## HfTaNbC3 [P3m1], -1.2% biaxial strain in the (11-20) plane
PBEsol+DMFT results
Sommerfeld coefficient γ: 4.002 mJ/(mol K²)

## MgRh$_{6}$As$_{4}$ [P$\bar{6}$m2, hexagonal]
r2SCAN results
C$_{V}$ at 50 K: 77 J/(mol K)
C$_{V}$ at 100 K: 176 J/(mol K)
C$_{V}$ at 200 K: 242 J/(mol K)
C$_{V}$ at 298 K: 258 J/(mol K)
C$_{V}$ at 600 K: 271 J/(mol K)
C$_{V}$ at 1000 K: 273 J/(mol K)

## Nb$_{3}$Cr$_{3}$C [Fd$\bar{3}$m, cubic]
r2SCAN results
phonon entropy S$_{ph}$(50 K): 6.3 J/(mol K)
phonon entropy S$_{ph}$(100 K): 37.8 J/(mol K)
phonon entropy S$_{ph}$(200 K): 109.2 J/(mol K)
phonon entropy S$_{ph}$(298 K): 165.2 J/(mol K)
phonon entropy S$_{ph}$(600 K): 276.5 J/(mol K)
phonon entropy S$_{ph}$(1000 K): 363.3 J/(mol K)

## PtCuIn [P4/nmm]
r2SCAN results
E above hull: 89 meV atom⁻¹
cohesion energy: 4.32 eV atom⁻¹
density of states at the Fermi level: 0.38 per eV per atom
bare Sommerfeld coefficient: 2.70 mJ/(mol K²)
mass density: 12.35 g/cc
formation energy with SOC: -0.304 eV atom⁻¹

## ε-dititanium nitride (Ti2N)
PBEsol+DMFT results
Sommerfeld coefficient γ: 4.389 mJ/(mol K²)

## Mn2FeRh9 [P4/mmm]
r2SCAN results
E above hull: 20 meV atom⁻¹
cohesion energy: 5.19 eV atom⁻¹
density of states at the Fermi level: 0.91 per eV per atom
bare Sommerfeld coefficient: 25.8 mJ/(mol K²)
mass density: 11.08 g/cc

## L12 VPd$_{3}$
PBEsol+DMFT results
Sommerfeld coefficient γ: 73.76 mJ/(mol K²)

## alpha-ferric oxide (Fe2O3)
r2SCAN, quasi-harmonic to first order, at constant pressure, with the electrons' part, if any results
heat capacity at constant pressure at 300 K (r2SCAN): 98.5 J/(mol K)
measured: heat capacity 103.85 J/(mol K) (haematite, 298 K)

## half-Heusler TmPtSb
r2SCAN results
C$_{V}$ at 50 K: 32.4 J/(mol K)
C$_{V}$ at 100 K: 58.5 J/(mol K)
C$_{V}$ at 200 K: 70.2 J/(mol K)
C$_{V}$ at 298 K: 72.6 J/(mol K)
C$_{V}$ at 600 K: 74.4 J/(mol K)
C$_{V}$ at 1000 K: 74.7 J/(mol K)

## Ta$_{2}$NbB$_{2}$ [P4/mbm, tetragonal]
r2SCAN results
E above hull: 4 meV atom⁻¹
cohesion energy: 7.67 eV atom⁻¹
density of states at the Fermi level: 0.24 per eV per atom
bare Sommerfeld coefficient: 2.85 mJ/(mol K²)
mass density: 12.57 g/cc
formation energy with SOC: -0.727 eV atom⁻¹

## RuNi$_{5}$ [Pmmn, orthorhombic]
PBEsol+DMFT results
Sommerfeld coefficient γ: 47.214 mJ/(mol K²)

## cubic silver molybdate (Ag2MoO4)
r2SCAN, harmonic, at constant volume results
C$_{v}$ (r2SCAN, harmonic, T = 298 K): 142.8 J/(mol K)
measured: heat capacity 146.2 J/(mol K) (298.15 K, low-temperature calorimetry)

## AlPTe$_{4}$ [P$\bar{4}$2c, tetragonal]
r2SCAN+rVV10 results
phonon entropy S$_{ph}$(50 K): 55.2 J/(mol K)
phonon entropy S$_{ph}$(100 K): 113.4 J/(mol K)
phonon entropy S$_{ph}$(200 K): 193.2 J/(mol K)
phonon entropy S$_{ph}$(298 K): 247.2 J/(mol K)
phonon entropy S$_{ph}$(600 K): 348.0 J/(mol K)
phonon entropy S$_{ph}$(1000 K): 423.6 J/(mol K)

## Sc2VON2 [P-3m1]
harmonic phonons (r2SCAN, with PBEsol+U's Born charges) results
C$_{v}$ (r2SCAN, harmonic, T = 298 K): 111.6 J/(mol K)

## Sc$_{4}$SeS$_{2}$ [R$\bar{3}$m, rhombohedral]
r2SCAN results
C$_{V}$ at 50 K: 31.5 J/(mol K)
C$_{V}$ at 100 K: 89.6 J/(mol K)
C$_{V}$ at 200 K: 142.1 J/(mol K)
C$_{V}$ at 298 K: 158.2 J/(mol K)
C$_{V}$ at 600 K: 170.1 J/(mol K)
C$_{V}$ at 1000 K: 172.9 J/(mol K)

## SrFe$_{2}$P$_{4}$ [I4/mmm, tetragonal]
r2SCAN results
E above hull: 98 meV atom⁻¹
cohesion energy: 4.10 eV atom⁻¹
density of states at the Fermi level: 0.43 per eV per atom
bare Sommerfeld coefficient: 7.07 mJ/(mol K²)
mass density: 4.61 g/cc